First-principles data

[DFT-r2SCAN] triclinic Li3BP2O8 (No. 2), 300 K: κph = 3.3 W m⁻¹ K⁻¹, kL (no isotope scattering) = 3.3 W m⁻¹ K⁻¹, lattice thermal conductivity κL for 100 nm grains = 2.7 W m⁻¹ K⁻¹, phonon thermal diffusivity = 1.3 mm²/s, heat capacity at constant volume (Cv) = 2.52 MJ/(m³ K), anharmonic phonon line width in % of frequency (heat-capacity-weighted average) = 3.6
[r2SCAN+rVV10] wurtzite InAs (No. 186), 300 K: lattice contribution to the thermal conductivity parallel to a = 24 W m⁻¹ K⁻¹, b-direction phonon thermal conductivity kph = 24 W m⁻¹ K⁻¹, κL,c = 25 W m⁻¹ K⁻¹; vs experiment: InAs (P63mc): thermal conductivity 14 W/(m K) (nanostructure, 70 nm, along c, 295 K, 3-omega on suspended single nanowires)
[DFT-r2SCAN] tetragonal ordered ZnSe0.5S0.5 (No. 115), 300 K: κph = 19 W m⁻¹ K⁻¹, kL (no isotope scattering) = 20 W m⁻¹ K⁻¹, lattice thermal conductivity κL for 100 nm grains = 7.2 W m⁻¹ K⁻¹, phonon thermal diffusivity = 11 mm²/s, heat capacity at constant volume (Cv) = 1.82 MJ/(m³ K), anharmonic phonon line width in % of frequency (heat-capacity-weighted average) = 1.4
[DFT-r2SCAN] cubic AgCoCr4Se8 (No. 216), 300 K (remark: metallic, and in good metals electrons carry most of the heat; the lattice part leaves out scattering by electrons, so may be too high): κph = 6.0 W m⁻¹ K⁻¹, kL (no isotope scattering) = 6.1 W m⁻¹ K⁻¹, lattice thermal conductivity κL for 100 nm grains = 2.8 W m⁻¹ K⁻¹, phonon thermal diffusivity = 3.2 mm²/s, heat capacity at constant volume (Cv) = 1.85 MJ/(m³ K), anharmonic phonon line width in % of frequency (heat-capacity-weighted average) = 0.84
[r2SCAN+U] Sr8Fe2Ru2O13 (C2/m), at 300 K: lattice contribution to the thermal conductivity parallel to a = 3.5 W m⁻¹ K⁻¹, b-direction phonon thermal conductivity kph = 3.9 W m⁻¹ K⁻¹, κL,c = 3.9 W m⁻¹ K⁻¹
[DFT-r2SCAN] monoclinic Na2Er2B2TeO10 (No. 14), 300 K: lattice contribution to the thermal conductivity parallel to a = 2.8 W m⁻¹ K⁻¹, b-direction phonon thermal conductivity kph = 3.6 W m⁻¹ K⁻¹, κL,c = 4.3 W m⁻¹ K⁻¹
[DFT-r2SCAN] monoclinic YP5O14 (No. 15), 600 K: lattice contribution to the thermal conductivity parallel to a = 1.4 W m⁻¹ K⁻¹, b-direction phonon thermal conductivity kph = 1.3 W m⁻¹ K⁻¹, κL,c = 1.3 W m⁻¹ K⁻¹
[DFT-r2SCAN] orthorhombic Ca2PdO4 (No. 55), 600 K: lattice contribution to the thermal conductivity parallel to a = 3.9 W m⁻¹ K⁻¹, b-direction phonon thermal conductivity kph = 5.4 W m⁻¹ K⁻¹, κL,c = 12 W m⁻¹ K⁻¹